Simulation summary

Formula, Symmetry, System, Theory, Result, expt.
Al3Pt4La2Ge, P-4m2, -, r2SCAN, colour CIELAB (L*) 77; colour CIELAB (a*) 3; colour CIELAB (b*) 3; colour CIELAB (C*) 5, -
Np2KSe6, Immm, -, r2SCAN, volume 28.6 Å³/atom, "volume = 26.72 Å³/atom (296 K, diffraction)"
3R-MoSeS, R3m, -, HSE06 + SOC, "undoped Seebeck coefficient (a, 900 K) -82 μV/K; undoped Seebeck coefficient (c, 900 K) -80 μV/K", -
BiPb2RbO4, C2, -, r2SCAN, "electrons per atom (filled shells, Bi 6s) 1.6; band centre from the valence band top (filled shells, Bi 6s) -8.60 eV; electrons per atom (filled shells, Bi 6p) 1.6; band centre from the valence band top (filled shells, Bi 6p) -3.15 eV; electrons per atom (filled shells, O 2p) 5.0; band centre from the valence band top (filled shells, O 2p) -2.02 eV", -
CuScSe2, P2/m, -, r2SCAN, electron mass (at 12° from [10−1]) 0.30 m_e; electron mass (at 8° from [101]) 0.56 m_e; electron mass (along b) 0.78 m_e, -
ordered Hf0.75Ti0.25SSe, Cm, "2D sheet, 1-layer", r2SCAN+rVV10, electron effective mass 0.50 m_e, -
SnInLa6, P4/mmm, -, r2SCAN, unscreened plasma energy of free electrons 3.46 eV; lowest plasmon 9.69 eV; plasmonic quality −ε1/ε2 at 633 nm 0.46; sunlight absorbed by an opaque piece 36 %; daylight through a 10 nm film 24 %; width of hyperbolic range 0.00 eV, -
WAgSbO6, P-31c, T = 600 K, r2SCAN, lattice thermal conductivity within one 100 nm grain (a) 1.5 W/(m K); lattice thermal conductivity within one 100 nm grain (b) 1.5 W/(m K); lattice thermal conductivity within one 100 nm grain (c) 0.56 W/(m K), -